Calculated properties

crystal & space group & case & method & result & measured \\
\hline
KLi2P & Fm-3m & - & r²SCAN & ΔE_f -0.51 eV per atom & - \\
CuTa2S4 & P3m1 & - & r2SCAN+rVV10 & calculated density 7.47 g/cc; energy relative to the most stable decomposition products 24 meV per atom; cohesion energy 5.80 eV per atom; Fermi-level density of states 0.31 per eV per atom & - \\
N-doped Cu2O (10^15 cm⁻³) grown at 690 °C with an anion share of 0.8 & - & - & VASP (PBEsol) & log10 of the hole concentration in cm⁻³ 20.36 & - \\
NiMnNa2H6 & P4/mbm & - & r²SCAN & magnetic moment per atom 0.00 μ_B/atom & - \\
ordered Ga0.5Al0.5P & R3m & constrained to the GaAlAs2 lattice & GGA-PBEsol & electron band mass 0.10 m0 & - \\
YPb2SbO6 & Fm-3m & - & r²SCAN & ΔE_f -2.01 eV per atom & - \\
Sn4Pd & Ccce & - & GGA-PBE & ΔE_f -0.23 eV per atom & formation enthalpy = -135 kJ/mol \\
BeCO3 & P3121 & - & r²SCAN & ion-clamped dielectric constant (r²SCAN) 2.67 & - \\
HfZr2TiO8 & Pm & neutral Zr vacancy (site 1 of 2), 24-atom cell, from the pure elements & GGA-PBEsol & formation energy 14.07 eV & - \\
GaBe3Ta2 & P63/mmc & - & r²SCAN & average volume per atom 12.3 Å³/atom & - \\
IrI2Cl & C2/m & - & r2SCAN+rVV10 & calculated density 6.68 g/cc; energy relative to the most stable decomposition products 18 meV per atom; cohesion energy 3.32 eV per atom & - \\
ordered Mo0.5W0.5S2 & C2/m & biaxial ε_∥ = -0.5%, (100) plane & GFN1-xTB (tight binding) & m_h* (harmonic average over directions) 1.100 m0 & - \\
W3MoTe8 & P-6m2 & - & r2SCAN+D4 & magnetic moment per atom 0.00 μ_B/atom & - \\
Cd2MgSr & Fm-3m & - & r²SCAN & ΔE_f -0.24 eV per atom & - \\
galena (PbS) & Fm-3m & at 1 GPa & LAK & average volume per atom 27.9 Å³/atom & PbS (Fm-3m) at ambient pressure: volume = 25.91 Å³/atom (150 K, diffraction) \\
zinc-blende CdTe & F-43m & - & PBEsol on HSE06 bands with spin–orbit coupling & μ_n (directional avg., T = 300 K) 1283 cm² V⁻¹ s⁻¹; orientation-averaged mobility of holes at 300 K 101.2 cm² V⁻¹ s⁻¹ & electron mobility = 1050 cm²/(V s) (zincblende, 300 K, high purity), hole mobility = 104 cm²/(V s) (300 K) \\